{"compound": "chalcopyrite CuGaTe2", "space_group": "I-42d", "system": "on the r2SCAN+rVV10 structure", "method": "an optimally tuned hybrid with spin-orbit coupling", "calculated direct gap Eg^dir [eV]": 1.23, "measured": "band gap 1.2 eV"}
{"compound": "NaScSi2O6", "space_group": "C2/c", "system": "at 600 K", "method": "r²SCAN", "heat-carrier mean free path (median) [nm]": 3.3, "v_median of heat-carrying phonons [km/s]": 3.5, "κ-weighted median phonon relaxation time [ps]": 1.0}
{"compound": "hexagonal SrSi2", "space_group": "No. 194", "method": "r²SCAN", "formation energy [eV/atom]": -0.39, "measured": "SrSi2 (I41/amd): formation enthalpy -120.9 kJ/mol, or -0.4177 eV/atom (298 K, Knudsen effusion mass spectrometry and weight loss)"}
{"compound": "hexagonal CrMoP", "space_group": "No. 189", "method": "r²SCAN", "compression modulus [GPa]": 208}
{"compound": "rhombohedral AlCuNiY", "space_group": "No. 160", "method": "r²SCAN", "compression modulus [GPa]": 91}
{"compound": "trigonal MgO", "space_group": "No. 156", "method": "r²SCAN", "density ρ [g/cm³]": 2.832, "mean distance to the closest neighbouring atom [Å]": 1.971, "lattice constant a [Å]": 3.238, "c-axis length [Å]": 13.02, "mean Mg-site bond distance (CN = 4) [Å]": 1.973, "measured": "MgO (phase not stated): density 3.602 g/cm³ (100 K)"}
{"compound": "tetragonal GaBe2AgTe4", "space_group": "No. 121", "method": "Boltzmann equation in r2SCAN+rVV10", "wave-like tunneling fraction of the lattice thermal conductivity at 300 K from the Boltzmann transport equation with r2SCAN [%]": 0.89, "κL,max/κL,min at 300 K (r2SCAN, BTE)": 1.26, "lowest directional κL at 300 K (r2SCAN, phonon BTE) [W/mK]": 6.02, "average phonon linewidth-to-frequency ratio at 300 K from the Boltzmann transport equation with r2SCAN [%]": 0.87, "BTE-calculated mean phonon thermal conductivity κph at 300 K using the r²SCAN functional [W/mK]": 7.07}
{"compound": "Mo2RuB2", "space_group": "Pnnm", "method": "r²SCAN", "average volume per atom [Å³ per atom]": 11.0}
{"compound": "hexagonal AlPtHf", "space_group": "No. 190", "system": "(10-10) facet, Hf termination above Hf and 2 Pt", "method": "r²SCAN", "work function Φ [eV]": 4.09}
{"compound": "W2IrRu", "space_group": "Cmmm", "method": "r²SCAN", "remark": "doubtful", "mean Fermi velocity ⟨vF⟩ [10⁵ m/s]": 5.700}
{"compound": "La2ScIr4As3", "space_group": "P-4m2", "method": "r²SCAN", "plasma energy [eV]": 2.22, "√⟨v_F²⟩ [×10⁵ m/s]": 2.75, "ρλ [×10⁻¹⁶ Ω m²]": 30.9, "minimum plasma energy ħω_p [eV]": 1.91, "maximum plasma frequency [eV]": 2.36, "product of bulk resistivity and mean free path (ρ0λ) along the optimal axis [×10⁻¹⁶ Ω m²]": 28.1}
{"compound": "trigonal IrRuSrO6", "space_group": "No. 149", "method": "r²SCAN", "energy above the hull (EAH) [meV/atom]": 14, "atomisation energy per atom [eV/atom]": 5.11, "density ρ [g/cm³]": 6.35, "DFT+SOC formation energy [eV/atom]": -1.537}
{"compound": "hexagonal La2O3", "space_group": "No. 164", "system": "lanthanum-site hafnium paired with lanthanum-site strontium", "method": "r²SCAN", "(+1/0) charge transition level above the VBM [eV]": 0.13, "(0/-1) charge transition level above the VBM [eV]": 4.07, "(-1/-2) charge transition level above the VBM [eV]": 4.21}
{"compound": "WRe3C2", "space_group": "P3m1", "system": "(20-23) surface", "method": "r²SCAN", "specific surface energy [J m⁻²]": 3.77}
{"compound": "Zr6In2N", "space_group": "Fm-3m", "method": "r²SCAN", "remark": "the magnetic order is undecided", "magnetic moment per atom [μB/atom]": 0.11}
{"compound": "triclinic C12H10Eu2O16", "space_group": "No. 2", "system": "(1-10) facet, H termination above a half-occupied layer of O and H", "method": "r2SCAN+rVV10", "specific surface energy [J m⁻²]": 0.32}
{"compound": "cubic OsPaK2O6", "space_group": "No. 225", "method": "r2SCAN + SOC", "magneto-crystalline anisotropy energy density K_MCA [MJ/m³]": 4.38, "magnetic anisotropy energy (MAE) [meV per magnetic atom]": 3.8}
{"compound": "KCuPO4", "space_group": "P21", "method": "HSE06", "calculated direct gap Eg^dir [eV]": 3.88}
{"compound": "trigonal Ga6N2P3As", "space_group": "No. 156", "system": "(0001)-plane biaxial strain: +2%", "method": "r²SCAN", "near-Fermi-level density of states (DOS, window half-width ≈ 0.4 eV) [states/eV per atom]": 0.046, "energy relative to the unstrained structure [meV/atom]": 9.034, "mean in-plane stress (negative in compression) [GPa]": 3.977}
{"compound": "trigonal Ga2Cr3NbC2", "space_group": "No. 156", "method": "r²SCAN", "average interband ε₂ between 800 and 2500 nm": 36}
{"compound": "orthorhombic Sn4In3Ba2", "space_group": "No. 64", "method": "r²SCAN", "N(EF) including spin-orbit coupling [per eV per atom]": 0.41}
{"compound": "rhombohedral Zn3LiK2F12", "space_group": "No. 166", "method": "HSE06", "calculated band gap Eg [eV]": 0.00}
{"compound": "orthorhombic Ir2Si", "space_group": "No. 62", "system": "neutral iridium vacancy defect, Ir-rich chemical potential, lattice site 4c, frac. coords. [0.02, 0.25, 0.2]", "method": "r²SCAN", "formation energy before relaxation [eV]": 1.21, "ΔM_tot [μB]": 0.0}
{"compound": "Pd3CuZn", "space_group": "Cmcm", "system": "(010) surface, 8.3 Å film", "method": "HSE06", "work function Φ [eV]": 4.89}